At the r2SCAN+rVV10 level, Ca₆GaSb₂ (#189) shows a log moment slope with log volume of -0.01 and a hydrostatic bulk modulus of 37.8 GPa.
According to r2SCAN, NaO₂ (#61) has a log moment slope with log volume of 0.06 and a hydrostatic bulk modulus of 36.3 GPa.
According to r2SCAN, Y₃Rh (#62) has a log moment slope with log volume of 0.78 and a hydrostatic bulk modulus of 57.2 GPa.
At the r2SCAN+U level, NiAu₂GaO₄ (#164) shows a log moment slope with log volume of 0.54 and a hydrostatic bulk modulus of 167 GPa.
At the r2SCAN level, MnNi6As (P4/mmm) shows a log moment slope with log volume of 0.82 and a hydrostatic bulk modulus of 190 GPa.
According to r2SCAN, HfCo₄Al₃ (#123) has a log moment slope with log volume of 2.34 and a hydrostatic bulk modulus of 167 GPa.
According to r2SCAN, ScNi₂B₂ (#139) has a log moment slope with log volume of 7.50 and a hydrostatic bulk modulus of 214 GPa.
As measured, CaIrO3 (Cmcm) has a bulk modulus of 181 GPa (single crystal, single-crystal compression to 8 GPa). According to r2SCAN, CaIrO3 (R-3c) has a log moment slope with log volume of 0.05 and a hydrostatic bulk modulus of 188 GPa.
According to r2SCAN+rVV10, TiTa4S10 (R3m) has a log moment slope with log volume of 1.24 and a hydrostatic bulk modulus of 36.9 GPa.
At the r2SCAN level, Ti₂Co₃ (#139) shows a log moment slope with log volume of 1.47 and a hydrostatic bulk modulus of 160 GPa.
At the r2SCAN level, ordered V₇W₀.₅Mo₀.₅ (#65) shows a log moment slope with log volume of 11.1 and a hydrostatic bulk modulus of 164 GPa.
At the r2SCAN level, LiTiTe₂ (#164) shows a log moment slope with log volume of 0.28 and a hydrostatic bulk modulus of 39.7 GPa.
According to r2SCAN, Ti₂CrPt₂CuAl₂ (#115) has a log moment slope with log volume of 11.3 and a hydrostatic bulk modulus of 185 GPa.
According to r2SCAN, Mn₂Pd₈S (#123) has a log moment slope with log volume of 0.17 and a hydrostatic bulk modulus of 159 GPa.
According to r2SCAN, Sc₂VFe₃ (#194) has a log moment slope with log volume of 1.48 and a hydrostatic bulk modulus of 96.3 GPa.
At the r2SCAN level, Nb₂Co₂Al (#127) shows a log moment slope with log volume of 3.77 and a hydrostatic bulk modulus of 177 GPa.
According to r2SCAN, Ti₅MnRu₆ (#71) has a log moment slope with log volume of 0.54 and a hydrostatic bulk modulus of 222 GPa.
According to r2SCAN, Sc₂Te (#139) has a log moment slope with log volume of 1.61 and a hydrostatic bulk modulus of 74.5 GPa.
At the r2SCAN level, ScZr₂In₃ (#65) shows a log moment slope with log volume of 1.65 and a hydrostatic bulk modulus of 87.7 GPa.
According to r2SCAN, Mn₂Fe₅Al (#139) has a log moment slope with log volume of 0.65 and a hydrostatic bulk modulus of 143 GPa.
At the r2SCAN level, Ti₅Zn₂Al (#139) shows a log moment slope with log volume of 1.56 and a hydrostatic bulk modulus of 113 GPa.
At the r2SCAN level, La₂Y₂Sn₂O (#139) shows a log moment slope with log volume of 0.49 and a hydrostatic bulk modulus of 69.3 GPa.
According to r2SCAN+rVV10, Dy₆FeSb₂ (#189) (remark: 4f moments left out) has a log moment slope with log volume of 0.74 and a hydrostatic bulk modulus of 64.8 GPa.
At the r2SCAN level, V₄CrMn₃ (#123) shows a log moment slope with log volume of 2.61 and a hydrostatic bulk modulus of 99.1 GPa.